Calculated properties

According to HSE06, V₂MoS₆ (R3̄, rhombohedral) has a DOS near EF (about ±0.2 eV) of 0.448 states/eV per atom.
At the HSE06 level, SnSr₂O₄(110) (Cmce, orthorhombic) (10.4 Å film) shows a calculated VBM–CBM gap of 3.79 eV. In the lab, bulk SnSr2O4 (Cmce) shows an optical gap of 4.6 eV (roughly, at an unstated temperature, by optical absorption).